cubic Pt (100) on top of cubic MgO (100)
functional: r2SCAN+rVV10
closest atomic contact across the interface: 2.16 Å
interfacial dipole: 1.92 eV

RbCeHgTe3 in Cmcm
functional: r2SCAN+rVV10
formation energy from the elements: -1.2 eV per atom

LaCuGa3 in I4mm
functional: MACE-MPA-0 (machine-learned potential)
formation energy from the elements: -0.6 eV per atom

V12AuSi3 in Pmmm
functional: r²SCAN
remark: metallic, and in good metals electrons carry most of the heat
bulk modulus divided by modulus of rigidity: 2.05
longitudinal wave velocity: 6.48 km s⁻¹
shear wave velocity: 3.52 km s⁻¹
average sound velocity: 3.93 km s⁻¹
Debye temperature TD: 495 K
minimal lattice thermal conductivity (k_min): 1.3 W/m-K

La4Os4AlGa in C2
functional: WC
electronic DOS in a window of about ±0.2 eV centered on the Fermi energy: 0.791 states/eV per atom

C10H4O9Sr2 in C2/c
functional: r2SCAN+rVV10
mean Bader basin volume V_Bader of Sr: 16.6 Å3
mean Bader basin volume V_Bader of H: 3.6 Å3
mean Bader basin volume V_Bader of C: 7.6 Å3
mean Bader basin volume V_Bader of O: 15.5 Å3

PaPd6Cu in P4/mmm
functional: r²SCAN
Fermi-level density of states g(EF) in the presence of SOC: 0.27 per eV per atom

amorphous Sb9As7Se84
functional: r2SCAN+rVV10
remark: a learned potential made the glass; this method failed its lab check; its conductivities tend to be low
Allen-Feldman thermal conductivity at 600 K: 0.136 W/m-K

Ba2PmAg5S6 in C2/m
functional: r²SCAN
atomic volume: 24 Å^3/atom

ordered Ga0.5Al0.5N in P-4m2, +1.6% (001) biaxial strain
functional: r2SCANh
computed VBM–CBM gap: 3.9 eV

FeCoNi14 in Amm2
functional: r²SCAN
formation energy from the elements: 0.0 eV per atom

AsS2 in P21
functional: r2SCAN+rVV10 and r2SCAN
max. thickness-shear k²: 0.1 %
largest effective e31 of a substrate-clamped film: 0.06 C/m2
maximum energy harvesting figure of merit: 0 GPa

ScMgPt2Ga2 in P-3m1
functional: r²SCAN
atomic volume: 17 Å^3/atom

ordered chalcopyrite ZnSnP2
functional: GGA-PBEsol
lowest q = 0 optical phonon frequency ν_opt (minus sign if imaginary): 78.81 cm^-1
κl,avg (300 K): 38.53 W/m-K
lattice thermal conductivity κ⊥ (normal to c) at 300 K: 37.38 W/m-K
lattice thermal conductivity in the c direction at 300 K: 40.83 W/m-K
average lattice thermal conductivity of the isotopically pure crystal at 300 K: 44.46 W/m-K
experiment: thermal conductivity 4.2 W/(m K) (polycrystal, 300 K, flash thermal diffusivity)

monoclinic HfO2, O vacancy defect adjacent to In incorporated on the Hf sublattice
functional: HSE
pair binding energy (positive means attraction) for Fermi level in the middle of the gap: 1.04 eV
pair binding energy (positive means attraction) for Fermi level at the conduction band minimum: 1.48 eV
pair binding energy (positive means attraction) for neutral defects: 4.34 eV

CdHg2STe2(100) surface in Cmc2_1, 13.3 Å slab
functional: GGA-PBEsol
E_surf: 0.2 J m-2